First-principles data

Crystal & Space group & System & observed & Functional & Result \\
\hline
C18H10Cl2O2S2 & P-1 & at a pressure of 4.5 GPa & C18H10Cl2O2S2 (P-1) at ambient pressure: volume 11.20 Å³/atom (130 K, diffraction) & PET-OMAD-S+D3(BJ) (machine-learned potential) & atomic volume 8.8 A^3/atom \\
VTa3O8 & Cm & - & - & r²SCAN & lowest plasma energy E_p over electric-field directions 0.14 eV; ratio of the second-largest to the largest principal plasma energy 0.39; total solar absorptance of a smooth, flat surface 72 %; visible light transmittance of a film 10 nm thick 71 %; −ε_1/ε_2 at 633 nm 0.00; reflectivity at 633 nm 27 % \\
Mg5BaGe2 & Immm & - & - & r²SCAN & G 36.0 GPa; Young modulus 84.9 GPa; Poisson's ratio ν 0.18; density ρ 3.46 g/cm³; modulus of hydrostatic compression 44.2 GPa; universal anisotropy 0.12 \\
Ac2BiI2 & R-3m & - & - & r2SCAN+rVV10 & Bi–Ac nearest-neighbor distance 3.34 Å; Ac–I nearest-neighbor distance 3.42 Å \\